Calculated properties

When ZnGa4P4S [Imm2] is calculated with r2SCAN, of the electrons alone, at long wavelengths, the refractive index (RI) is 2.920 and the Δn is 0.020. We ran PET-OMAD-S+D3(BJ) (machine-learned potential) on a sheet of In2SeS (two layers, turned 180°, Se over S) and found that its interlayer binding energy of the bilayer is 0.299 J m⁻². When Be3B14 [P1] is calculated with r2SCANh, the magnetization M is 0.0 μB/atom. When Ni-diopside (NiCaSi2O6) is calculated with DFT (PBE), the ρ_calc is 3.69 g/cm3, the decomposition energy (negative if stable) is 66 meV atom⁻¹ and the cohesive energy of the solid is 5.90 eV/atom. We ran DFT (r2SCAN) on RuTiGe [P4/nmm] and found that its formation energy is -0.6 eV/atom. We ran r2SCAN+rVV10 on CsSbB2O6 [Cc] and found that its ρ_calc is 4.65 g/cm3, its decomposition energy (negative if stable) is 12 meV atom⁻¹ and its cohesive energy of the solid is 5.57 eV/atom. When the (0001) surface of Bi2BaO6 [P-31m] is calculated with band alignment in G0W0 (on r2SCAN's bands), the surface ionisation potential of the most stable crystal face from one-shot GW is 6.26 eV and the depth of the G0W0 quasiparticle conduction band edge below the vacuum level is 3.03 eV. Experiment gives YOF (phase not stated) a density of 5.18 g/cm³. When YOF [P-3m1] is calculated with r2SCAN+D4, the ρ_calc is 4.98 g/cm3 and the decomposition energy (negative if stable) is 65 meV atom⁻¹. We ran DFT (r2SCAN) on HfMgY2S6 [P21/c] and found that its K_0 is 78 GPa. When TcMoHf2 [Fm-3m] is calculated with phonons alone in PBEsol, at 300 K, the electron λ_mfp(300 K) is 4.4 nm. When Cd4AuCsAs2 [R-3m] is calculated with DFT (PBEsol), the ρ_el-ph (T = 300 K, lowest-resistivity direction) is 10.71 μΩ·cm, the ρ_max/ρ_min over crystal directions is 51.60 and the electrical resistivity of a square nanowire 8 nm wide at 300 K is 28.1 μΩ·cm. As measured, Mn2V2O7 (C2/m) has a volume of 12.85 Å³/atom (diffraction). We ran hybrid DFT (HSE06) on β-Mn2V2O7 [C2/m] and found that its mean atomic volume is 13 Å3/atom. When B1 SrTe is calculated with DFT (PBEsol), the Poisson's ratio (Voigt–Reuss–Hill average) is 0.246, the v_L (polycrystal) is 3.621 km s⁻¹, the aggregate shear-wave velocity V_S is 2.103 km s⁻¹ and the Θ_D (elastic) is 210.3 K. Experiment gives AuTl2 (I4/mcm) a superconducting temperature of 4.2 K (C16). We ran isotropic Eliashberg theory in r2SCAN on AuTl2 [I4/mcm] and found that its isotropic Eliashberg T_c is 2.7 K. When rock-salt SrS (at 2 gigapascals) is calculated with DFT (PBEsol), the arithmetic mean of the Voigt and Reuss shear moduli is 37.03 GPa, the aggregate Young's modulus Y (VRH) is 92.60 GPa, the elastic modulus C11 is 144.4 GPa, the elastic modulus C12 is 20.57 GPa and the elastic modulus C44 is 25.90 GPa. When NbReB [Pmma] is calculated with DFT (r2SCAN), the mean atomic volume is 13 Å3/atom. When 6H-SiC (+2.4% (11-20) biaxial strain, out-of-plane dimension fixed) is calculated with DFT (PBEsol), the nearest-neighbor distance averaged over all atoms is 1.908 Å, the d_min(Si–first shell) is 1.907 Å and the distance from silicon to the furthest atom in its first coordination sphere is 1.936 Å. When AuCu3-type In3Y [Pm-3m] (-4.5% (001) biaxial strain, out-of-plane dimension fixed) is calculated with DFT (PBEsol) (remark: doubtful), the Fermi-surface average of v_F is 6.671 10⁵ m/s. When MoTaN [R3m] is calculated with DFT (PBEsol), the lowest ω_opt(Γ) (< 0 if imaginary) is 109.7 cm⁻¹, the phonon-limited basal-plane resistivity at 300 K is 33.08 μΩ·cm, the ρ_ph(300 K) along c is 32.23 μΩ·cm, the λ_ep is 0.712 and the electronic mean free path ℓ at 300 K is 3.021 nm. We ran DFT (PBEsol) on SnCuSc [F-43m] and found that its formation energy is -0.6 eV/atom. When tetragonal SnZnNa2S4 is calculated with DFT (r2SCAN), the electronic dielectric permittivity ε_el (r2SCAN meta-GGA) is 4.33. When SnSi3O8 [C2] is calculated with DFT (PBEsol) (remark: doubtful), the hole conductivity effective mass (directional harmonic mean) is 4.149 m₀. We ran PBEsol+D3 on a free-standing 2D crystal of BiSbSe3 [R3m] (2-layer) and found that its cleavage energy is 0.6 J m⁻². We ran EAM (force field) on MoTa [Pm-3m] and found that its arithmetic mean of the Voigt and Reuss shear moduli is 86.68 GPa, its aggregate Young's modulus Y (VRH) is 229.6 GPa, its elastic modulus C11 is 312.4 GPa, its elastic modulus C12 is 170.2 GPa, its elastic modulus C44 is 98.97 GPa and its Poisson's ratio (Voigt–Reuss–Hill average) is 0.324.